Computed values

With r²SCAN, we obtain for Mg2ScPd2 (C2/m) a heat of formation of -0.6 eV per atom.
With r2SCAN+rVV10, we obtain for the (101) surface of BaSiAs2 (I-42d) a surface energy γ of 0.8 J/m2.
With r²SCAN, we obtain for GaCuHf(10-13) surface (#194) a work function φ of 3.9 eV.
With evGW0@r2SCAN, we obtain for HgAg2SiS4 (#31) (-3% biaxial strain in the (001) plane) a strong-absorption onset (α = 10 μm⁻¹) of 2.977 eV, a reflectance R at λ = 589 nm of 21.83 %, a refractive index n (λ = 589 nm) of 2.753, an Im(ñ) at 589 nm of 0.044, a refractive index n (λ = 193 nm) of 2.473 and an Im(ñ) at 193 nm of 1.482.
With r²SCAN, we obtain for TaYN2(010) surface (#62) (6.4 Å film) a surface energy γ of 2.1 J/m2.
Calculations on Mg_{Al} in amorphous Zr18.18Al18.18O63.64 (at.%) with HSE (remark: this method missed its lab check; a learned potential made the glass) yield a σ[ε_vert(0→-1) − E_VBM] over sites of 0.24 eV.
With GGA-PBEsol, we obtain for NaTi2O4 (Pnma) an electronic density of states near the Fermi level (within about 0.4 eV) of 0.505 states/eV per atom, a spin polarization near EF of 41.07 % and a largest single-site spin moment (m_max) of 0.318 μB.
With GGA-PBEsol, we obtain for Sn substituting for Al (site 6 of 7) in Al7P5As2 (Cm) (1 in 21) (remark: doubtful) a substitutional energy of 1.7 eV.
With r²SCAN, we obtain for Ir2MnSi (#225) (remark: doubtful) a heat of formation of -0.6 eV per atom.
Calculations on ScYO2S (#11) with r²SCAN yield a Pugh's ratio B/G of 1.90, a vl of 5.95 km/s, a shear wave velocity of 3.31 km/s, an average sound velocity of 3.68 km/s, a Debye temperature of 429 K and a κph,min of 1.1 W m⁻¹ K⁻¹.
Measurements on unstrained ZrO2 (monoclinic, P21/c) find a smallest direct gap of 5.3 eV (electron energy loss spectroscopy). Calculations on anatase-type ZrO2 (#141) (+1.2% biaxial strain in the (110) plane) with GGA-PBEsol yield a calculated min. direct gap of 4.077 eV.
Calculations on holes in the valence band of VO5P (#85) with HSE06 + SOC yield a max. power factor/τ (T = 300 K) of 7.2 ×10¹⁰ W/(m K² s), a max. power factor/τ (T = 600 K) of 21 ×10¹⁰ W/(m K² s) and a max. power factor/τ (T = 900 K) of 34 ×10¹⁰ W/(m K² s).